Tables give the ionization energy of ytterbium (Yb) as 603 kJ/mol.

Bromine (Br) has an ionization energy of 1140 kJ/mol.

The ionization energy of the cobalt (Co) atom is 760 kJ/mol.

The element Cm has an ionization energy of 578 kJ/mol.